Crystal  Symmetry  System  Theory  Remark  Result  observed
Ca2HfO4  Pbam  Cl on O's site, site 4g at 0.23 0.04 0, in the growth that favours it most  r2SCAN with HSE06 band edges  further charges may be stable  formation energy E_f of the defect with charge +1 for a Fermi level at the top of the valence band -2.60 eV  -
Sn3GeSi8  Cm  uniaxially strained by -0.75% along [001]  r²SCAN  -  mean atomic volume 25.2 Å³ per atom  -
NiPd3Zn  C2/m  -  r²SCAN  -  average net Bader charge per Ni atom 0.27 e; average net Bader charge per Pd atom -0.26 e; average net Bader charge per Zn atom 0.52 e  -
Na2Sr3PaSe6  C2/m  -  r2SCAN+rVV10  -  convex hull distance ΔE_hull 19 meV atom⁻¹; crystal binding energy relative to isolated atoms 4.56 eV per atom; mass density 4.98 g cm⁻³; formation energy per atom including spin-orbit coupling -1.963 eV per atom  -
W4Cr5  I4/mmm  -  r²SCAN  -  net spin moment 0.00 μ_B/atom  -
Na11Zn2O8  Pmm2  -  r²SCAN  -  mean atomic volume 13.8 Å³ per atom  -
MgAu6Al5  Cmmm  -  r²SCAN  -  reflectivity at 450 nm 84 %; reflectivity at 550 nm 82 %; reflectivity at 633 nm 83 %; reflectivity at 650 nm 82 %  -
AlTaO4  I41md  temperature: 300  Boltzmann equation in the hybrid HSE06  -  average lattice thermal conductivity at 300 K from the Boltzmann transport equation (HSE06) 10.53 W/m·K; LTC in the most thermally resistive direction at 300 K from the phonon Boltzmann equation at the HSE06 level 10.31 W/m·K; max-to-min anisotropy ratio of the phonon thermal conductivity at 300 K from HSE06 BTE calculations 1.03; mode-averaged relative phonon linewidth ⟨Γ/ω⟩ (HSE06 + BTE, 300 K) 1.91 %; wave-like tunneling fraction of κL at 300 K from the Boltzmann transport equation with HSE06 4.67 %  AlTaO4 (C2/m): thermal conductivity 3.9 W/(m K) (polycrystal, 94.5% dense, 298 K, laser flash with DSC heat capacity)